{"formula": "Ni4Mg2C", "sg": "I41/amd, #141", "xc": "r2SCAN", "principal EFG component Vzz at the Mg site [×10²¹ V/m²]": -0.72, "ηQ(Mg)": 0.07, "magnitude of CQ(Mg) [MHz]": 3.47, "highest ν_NQR(Mg) [MHz]": 1.04, "principal EFG component Vzz at the C site [×10²¹ V/m²]": 0.06, "ηQ(C)": 0.00}
{"formula": "Cs2NaErCl6", "sg": "Fm-3m", "case": "electrons", "xc": "HSE06", "Seebeck coefficient S at T = 600 K and doping concentration 1e+18 cm⁻³ [uV/K]": -734, "Seebeck coefficient S at T = 600 K and doping concentration 1e+19 cm⁻³ [uV/K]": -536, "Seebeck coefficient S at T = 600 K and doping concentration 1e+20 cm⁻³ [uV/K]": -340, "Seebeck coefficient S at T = 600 K and doping concentration 1e+21 cm⁻³ [uV/K]": -158}
{"formula": "Rb3LuBr4Cl2", "sg": "P-1", "xc": "LDA", "calculated VBM–CBM gap [eV]": 4.30}
{"formula": "WMn3O6", "sg": "Ia-3, #206", "xc": "r²SCAN+U", "remark": "the magnetic order is undecided", "maximum local magnetic moment [μB]": 4.12, "μ0M [T]": 0.49, "FM stabilisation energy against the most favourable competing order [meV per magnetic atom]": -7, "measured": "WMn3O6 (Ni3TeO6-type, R3): ordered moment = 4.2 μB (for Mn, 5 K, neutron powder diffraction)"}
{"formula": "CsYC2O6", "sg": "C2/c, #15", "xc": "r2SCAN", "effective mass of electrons at an angle of 10° to the crystallographic a axis [m_e]": 0.92, "electron effective mass me* along the b direction [m_e]": 1.2, "effective electron mass at 10° to the ab-plane normal [m_e]": 1.9}
{"formula": "Bi2K4O5", "sg": "P-1, #2", "xc": "r2SCAN", "ratio of bulk to shear moduli (K/G)": 1.86, "longitudinal sound velocity vL [km/s]": 3.35, "transverse speed of sound [km/s]": 1.87, "mean sound velocity vm [km/s]": 2.08, "Debye temperature (ΘD) [K]": 226, "minimum phonon thermal conductivity [W m⁻¹ K⁻¹]": 0.52}
{"formula": "K2MnV2O7", "sg": "P42/mnm", "case": "(101) surface", "xc": "r²SCAN+rVV10", "surface energy γ [J/m²]": 0.59}
{"formula": "NaMo3O4(PO4)3", "sg": "P-1", "xc": "r²SCAN+U", "effective hole mass along a direction 2° from the a axis [m_e]": 2.1, "hole mass mh at 6° off the b-axis [m_e]": 43}
{"formula": "AgAuNi2", "sg": "Fm-3m, #225", "xc": "GAM", "average DOS within approximately ±0.2 eV of the Fermi level [states/eV per atom]": 1.607, "avg. Fermi velocity vF [10⁵ m/s]": 1.565, "spin polarization near the Fermi level [%]": -77.40, "Hill-averaged shear modulus GH [GPa]": 40.80, "Hill Young's modulus EH [GPa]": 108.6, "elastic modulus C11 [GPa]": 119.0}
{"formula": "Sc2RuAg", "sg": "Fm-3m", "xc": "r2SCAN", "avg. Bader vol. (Sc) [Å³]": 10.9, "avg. Bader vol. (Ru) [Å³]": 26.8, "avg. Bader vol. (Ag) [Å³]": 22.8}
{"formula": "Pb5C4Ge", "sg": "I-4m2, #119", "case": "(001) biaxial strain, ε = +0.5%", "xc": "PBEsol", "calculated VBM–CBM gap [eV]": 0.00}
{"formula": "Ca3C3Cl2", "sg": "Cmcm, #63", "case": "(130)-oriented surface, terminated by Cl over Ca, from the bulk band edges", "xc": "HSE06", "surface EA [eV]": 1.75}